Simulation summary

With r2SCAN, we obtain for Hf3SiC [Cmcm] a volume of 16 Å³ per atom. With r2SCAN, we obtain for Zn9Rh2La3 [Immm] a volume of 19 Å³ per atom. With SCAN+rVV10, we obtain for Mg3N2 [P63/mmc] a volume of 12 Å³ per atom. Calculations on beta-BeO with r2SCAN yield a volume of 7 Å³ per atom. Experimentally, it has a volume of 6.97 Å³/atom (diffraction). With MACE-MPA-0 (machine-learned potential), we obtain for IrNiPd4 [Amm2] (-0.75% biaxial strain in the (001) plane) a volume of 14 Å³ per atom. Calculations on C34H28N4 [C2/m] with BEEF-vdW yield a volume of 11 Å³ per atom. In experiments on C34H28N4 (C2/m), the volume is 10.25 Å³/atom (296 K, diffraction). Calculations on Bi2La4Sb [I-42d] with r2SCAN+rVV10 yield a volume of 34 Å³ per atom. With r2SCAN, we obtain for PtNiCo2 [I-4m2] a volume of 12 Å³ per atom. Calculations on rock-salt KF with revPBE yield a volume of 21 Å³ per atom. When KF (Fm-3m) is measured, the volume is 19.11 Å³/atom (diffraction). With r2SCAN+rVV10, we obtain for ordered InSb0.25P0.75 [P-4m2] a volume of 28 Å³ per atom. With PET-OMAD-S (machine-learned potential), we obtain for Mg2SrAs2 [P-3m1] (ε_[0001] = +1.5%, uniaxial) a volume of 25 Å³ per atom. Calculations on CuV2F12 [P-1] with r2SCAN+rVV10 yield a volume of 12 Å³ per atom. With r2SCAN+U+rVV10, we obtain for CuAg6Cl8 [P-1] a volume of 23 Å³ per atom. With PET-OMat-S (machine-learned potential), we obtain for D019 SnFe3 [P63/mmc] a volume of 14 Å³ per atom. Experimentally, SnFe3 (P63/mmc) has a volume of 13.98 Å³/atom (diffraction). Calculations on Ba2Bi2OSe4 [P21/m] with r2SCAN yield a volume of 29 Å³ per atom. With HSE06, we obtain for MgCd2STe2 [P3m1] a volume of 31 Å³ per atom. With r2SCAN, we obtain for Cr2Sn3Ge [Amm2] a volume of 17 Å³ per atom. With r2SCAN, we obtain for double perovskite CoCa2TeO6 (treated as non-magnetic) a volume of 11 Å³ per atom. Calculations on Sr2GeTe2F2 [P-4m2] with PBEsol+SOC yield a volume of 25 Å³ per atom. With PET-OMat-S (machine-learned potential), we obtain for MnReFe4Al6 [C2/m] a volume of 13 Å³ per atom. With HSE03, we obtain for AlAgS2 [P3m1] a volume of 18 Å³ per atom. Experiment gives it a volume of 18.14 Å³/atom (diffraction). With PET-OMat-S (machine-learned potential), we obtain for Al3PAsSb [C222] (-3% uniaxial strain along [010]) a volume of 24 Å³ per atom. With HSE06, we obtain for ordered GeTe0.5S1.5 [C2] (ε_[010] = +0.5%, uniaxial) a volume of 28 Å³ per atom. With HSE06, we obtain for Ga3Cd3Sb3SeS2 [Cm] a volume of 28 Å³ per atom. Calculations on CrBaS3 [Cm] with r2SCAN yield a volume of 22 Å³ per atom. Calculations on Mo4W4V3 [C2/m] with r2SCAN yield a volume of 15 Å³ per atom. With LDA, we obtain for MoTiTa2Si4 [Pmm2] a volume of 15 Å³ per atom. With r2SCAN, we obtain for Ti4VZn5 [Pmmm] a volume of 15 Å³ per atom. Calculations on Y5As4Te [C2/m] with r2SCAN+rVV10 yield a volume of 25 Å³ per atom. Calculations on GaIn2Mg3Ba3 [P-62m] (biaxial ε∥ = +3%, (11-20) plane) with r2SCAN yield a volume of 34 Å³ per atom. With PET-OMAD-S (machine-learned potential), we obtain for ordered Cs1.5Rb0.5LiP [Pm] a volume of 33 Å³ per atom. With AM05, we obtain for ordered Zr2CTe0.5Se0.5 [P-6m2] a volume of 17 Å³ per atom.